Calculated properties

gamma-titanium monoaluminide [P4/mmm] / PBE / volume: 16.2 Å³ per atom
Sr2Ag3Sb [P-6m2] / r2SCAN / formation energy: -0.54 eV per atom
NiGeSe [P21/c] / r2SCAN+rVV10 / density: 7.06 g/cm³ / energy above competing phases: -36 meV/atom / cohesive energy: 4.24 eV/atom / states at Fermi level: 0.13 per eV per atom
PbSbO2I [Cmmm] / HSE06 / theoretical least direct gap: 2.71 eV [experimental value: PbSbO2I (alloy, I4/mmm): band gap = 2.48 eV (UV/Vis diffuse reflectance)]
Al2GaP2As [I-4m2] / GFN1-xTB (tight binding) / lowest optical phonon at the zone centre (negative if imaginary): 78.27 cm⁻¹
MoN2Cl4 [I4/m] / r2SCAN+U+rVV10 / formation energy: -0.63 eV per atom
ThAu2Zn2 [I4/mmm], element: Au / PBEsol, harmonic / lowest optical phonon at Γ (negative if imaginary) by PBEsol: 51 cm⁻¹ / highest phonon at Γ without the LO shift by PBEsol: 172 cm⁻¹ / lowest phonon among the waves that double the cell (negative if imaginary) by PBEsol: -11 cm⁻¹ / most imaginary phonon (negative, or 0 if there is none) by PBEsol: -17 cm⁻¹ / top of the phonon spectrum by PBEsol: 190 cm⁻¹
beta-cobalt monoaluminide / r2SCAN / density of states within about 0.2 eV of the Fermi level: 0.358 states/eV per atom / mean Fermi velocity: 3.265 10⁵ m/s / Drude plasma energy (mean over directions): 3.826 eV / resistivity times mean free path, ρλ (mean over directions): 19.41 10⁻¹⁶ Ω m²
Pb2TeO5 [C2/c] / HSE06 (remark: without LO-TO splitting) / highest zone-center phonon frequency: 719 cm⁻¹
KCuZnTe2 [I-4m2] / PBE / density: 5.02 g/cm³ / energy above competing phases: 36 meV/atom / cohesive energy: 2.59 eV/atom [experimental value: KCuZnTe2 (tetragonal, I4/mmm): density = 5.172 g/cm³ (calculated from X-ray cell)]
Gd3Sn [Pm-3m] / r2SCAN / volume: 29.1 Å³ per atom
tetragonal caesium superoxide [I4/mmm], -3.6% biaxial strain parallel to (001), zero out-of-plane strain / PBEsol / lowest optical phonon at the zone centre (negative if imaginary): 162.2 cm⁻¹